Computed values

Calculations on tetragonal Ba3SiO (space group I4/mcm, #140) with HSE06 yield a theoretical band gap of 0.38 eV. As measured, Ba3SiO (orthorhombic inverse perovskite, Pnma) has a band gap of 0.62 eV (ceramic, 300 K, diffuse reflectance).
With r2SCAN, we obtain for CrCo2PdN (space group P4/mmm) (+0.8% uniaxial strain along [001]) (remark: doubtful: two programs disagree under PBEsol) a lattice constant c of 3.966 Å, a shortest distance from Cr to its first shell of neighbours of 1.983 Å and a longest distance from Cr to its first shell of neighbours of 1.983 Å.
Calculations on hexagonal Sc3PdCu2Al3 (space group P-62m, #189) with r2SCAN yield a width of hyperbolic range of 0.00 eV and a mean interband ε2 from 800 to 2500 nm of 33.
Calculations on tetragonal YRu2Ge2B (space group P4/mmm, #123) with r2SCAN yield a volume of 15.5 Å³/atom.
With GW (G₀W₀@PBEsol), we obtain for monoclinic AgInGeTe2S2 (space group C2, #5) a theoretical band gap of 1.62 eV.
With PBE0, we obtain for a substitutional C impurity at the N site neighboring a substitutional C impurity at the B site in h-BN a binding energy (positive if they attract) (C_B(+1) + C_N(0) → C_B–C_N(+1)) of 1.00 eV, a binding energy (positive if they attract) (C_B(+1) + C_N(-1) → C_B–C_N(0)) of 2.87 eV and a binding energy (positive if they attract) (C_B(0) + C_N(-1) → C_B–C_N(-1)) of 1.15 eV.
With r2SCAN, we obtain for hexagonal YbCo6Ge6 (space group P6/mmm, #191) a states at the Fermi level per eV per atom of its element (Yb 5d) of 0.21, a states at the Fermi level per eV per atom of its element (Yb 4f) of 0.89, a states at the Fermi level per eV per atom of its element (Co 3d) of 0.69, a states at the Fermi level per eV per atom of its element (Ge 4s) of 0.022 and a states at the Fermi level per eV per atom of its element (Ge 4p) of 0.16.
Calculations on the (101) surface of RbZn4(BO3)3 (space group P2/c) (ending in 2 O over Zn and B) with r2SCAN yield a filled surface states above valence top of 0.22 eV and a tensile surface stress averaged over directions of -0.3 N/m.
With r2SCAN+rVV10 shifted to the HSE06 gap, we obtain for orthorhombic Na3SrEu2Bi3 (space group Amm2, #38) a theoretical onset above band gap of 0.04 eV, an onset of direct absorption at 10 per μm of 1.89 eV, a direct absorption at 589 nm of 8.4 per μm and an efficiency of an ideal solar cell 0.5 μm thick by direct absorption of 24.8 %.
With r2SCAN+D3(BJ)-ATM, we obtain for tetragonal VGeO4 (space group I-4, #82) a volume of 17.3 Å³/atom.
Calculations on tetragonal La2Au4InSn3 (space group P-4m2, #115) with r2SCAN yield a nearest neighbours (Au–Sn) of 2.64 Å, a nearest neighbours (Au–In) of 2.78 Å and a nearest neighbours (La–Sn) of 3.48 Å.
Calculations on Rb2PbHg2Se4 (space group C2/m) with r2SCAN+rVV10 yield a mean electron mass of 0.37 m_e.
With r2SCAN, we obtain for monoclinic TiAs2O7 (space group P21/c, #14) (temperature: 300 K) a frequency below which heat is carried in 100 nm grains (50%) of 73 cm-1 and a frequency below which heat is carried in 100 nm grains (90%) of 262 cm-1.
Calculations on monoclinic RbTl2MoBr6 (space group P21/c, #14) with r2SCAN+U+rVV10 yield a theoretical least direct gap of 2.74 eV and a theoretical band gap with spin-orbit coupling of 2.66 eV.
Calculations on tetragonal NiPt5Bi (space group P4/mmm, #123) with r2SCAN yield an electrons per atom (filled shells, Ni 3d) of 8.7, an electrons per atom (filled shells, Pt 5d) of 9.0 and an electrons per atom (filled shells, Bi 6s) of 1.8.
Calculations on BaLa2RuO7 (space group P21/c) with HSE06 yield a theoretical band gap of 1.30 eV.
Calculations on tetragonal ScTiRu2 (space group P4/mmm, #123) with r2SCAN yield a plasma frequency of 5.90 eV, a rms Fermi velocity of 6.91 ×10⁵ m/s, a resistivity times mean free path of 10.6 ×10⁻¹⁶ Ω m², a lowest plasma frequency of 5.74 eV, a highest plasma frequency of 5.97 eV and a resistivity times mean free path along best axis of 10.1 ×10⁻¹⁶ Ω m².
With rev-vdW-DF2, we obtain for monoclinic BiRuTe (space group P21/c, #14) a theoretical least direct gap of 0.51 eV.
Calculations on rhombohedral TaMnAl (space group R-3m, #166) with r2SCAN yield a largest spin moment within a sphere of 2.81 μB and a best other order less best altermagnet of -19 meV per magnetic atom.
With r2SCAN+U, we obtain for trigonal Ac3Ni2GaO9 (space group P-3m1, #164) a sizes of spin moments (with spin-orbit coupling, Ni) of 1.21 μB and a net spin moment (with spin-orbit coupling) of 2.00 μB per formula unit.
With r2SCAN+U, we obtain for cubic CuRh2O4 (space group Fd-3m, #227) a magnetisation of 0.15 T and a spin polarisation at Fermi level of -97 %.
With r2SCAN, we obtain for orthorhombic SrZnF4 (space group Cmc21, #36) a mean electron mass of 0.55 m_e.
With r2SCAN+rVV10, we obtain for Y2Te5O13 (space group P-1) a rms displacement along one axis at 298 K (Y) of 0.080 Å, a rms displacement along one axis at 298 K (Te) of 0.084 Å and a rms displacement along one axis at 298 K (O) of 0.110 Å.
Calculations on CdAsSe3 (space group R-3) with rVV10 yield an energy of formation of -0.18 eV/atom.